HSE06 predicts that Li2TeO4 (P4122) has a calculated band gap of 4.43 eV.
HSE06 predicts that InSbS3Se (P1) has a calculated band gap of 2.80 eV.
sX-LDA gives tetragonal NbGeO<sub>4</sub> (#113) (2 + 2 superlattice) a calculated band gap of 0.00 eV.
PBEsol predicts that the (010) face of orthorhombic Sn<sub>4</sub>NiLa<sub>2</sub> (#38) (4.5 Å film) has a calculated band gap of 0.00 eV.
r²SCAN predicts that triclinic GdB<sub>3</sub>O<sub>6</sub> (#2) has a calculated band gap of 5.11 eV.
GW (G₀W₀@r2SCAN) predicts that rhombohedral BiKS<sub>2</sub> (#160) (at 3 GPa) has a calculated band gap of 2.30 eV. When BiKS2 (R-3m) at ambient pressure is measured, the band gap is 1.55 eV (powder, diffuse reflectance).
HSE06 predicts that triclinic C<sub>22</sub>H<sub>38</sub>O<sub>6</sub> (#1) has a calculated band gap of 5.26 eV.
HSE06 predicts that NbS (Cm) has a calculated band gap of 0.00 eV.
HSE06 gives FrLiCdPo2 (I-4m2) a calculated band gap of 1.31 eV.
HSE06 gives Cs3Na2ScF9 (P-3m1) a calculated band gap of 0.00 eV.
r2SCAN+U predicts that Ca2TiWO6 (P-1) has a calculated band gap of 0.60 eV.
r²SCAN gives cubic Pt<sub>3</sub>NaO<sub>4</sub> (#223) a calculated band gap of 0.00 eV.